Experimental results

formula, source, volume of the unit cell [Å³]
"YCo2 (Fd-3m, 24 atoms per cell)", measured, 375.6
"Mn2CrSbO6 (P21/c, Z = 2, 300 K, diffraction)", measured, 212.6
"TlFe2Se2 (I4/mmm, 10 atoms per cell)", measured, 211.8
"LaPb3 (Pm-3m, Z = 1)", measured, 118
"EuIrP (P213, 12 atoms per cell, single crystal, single-crystal X-ray diffraction)", measured, 246.7
"MgH14SO11 (P212121, 108 atoms per cell, 2 K, diffraction)", measured, 961.6
"K2SnGe3O9 (P-3c1, Z = 6, diffraction)", measured, 1287
"V6Ni16Si7 (G phase, Mg6Mn23 type, Fm-3m, 116 atoms per cell)", measured, 1379
"GeO2 (rutile, P42/mnm, Z = 2)", measured, 55.54
"C3H6O5N4 (P21/c, 72 atoms per cell, 103 K, diffraction)", measured, 660.1
"BaSi2O5 (C2/c, 96 atoms per cell, diffraction)", measured, 1458
"InP (sphalerite, F-43m, 8 atoms per cell, 291.15 K)", measured, 202.1
"MnP4H16N2O16 (P-1, Z = 1, diffraction)", measured, 383.5
"KNa2 (MgZn2 type (C14), P63/mmc, 12 atoms per cell)", measured, 599.2
"NaMnFeF6 (P321, Z = 3, 2 K, neutron powder diffraction)", measured, 349.7
"Mg24Tm5 (αMn type, I-43m, Z = 2)", measured, 1408
"BeO (wurtzite, P63mc, Z = 2, 298 K)", measured, 27.57
"Al5Co2 (P63/mmc, 28 atoms per cell, diffraction)", measured, 382.7
"NaGaO2 (Pbca, 64 atoms per cell, 295 K, diffraction)", measured, 834.3
"K2PtCl6 (Fm-3m, Z = 4, 295 K, diffraction)", measured, 927.6
"LiSnAu (P63/mmc, Z = 2, X-ray diffraction)", measured, 114.1
"Mo3C9S22 (P-3, 68 atoms per cell, 233 K, diffraction)", measured, 2146
"Ba2CaReO6 (Fm-3m, 40 atoms per cell, 295 K)", measured, 586.6
"Mn3Sn (Ni3Sn (D0_19) type, P63/mmc, Z = 2, single-phase alloy near 21.4 at.% Sn, X-ray diffraction)", measured, 125.4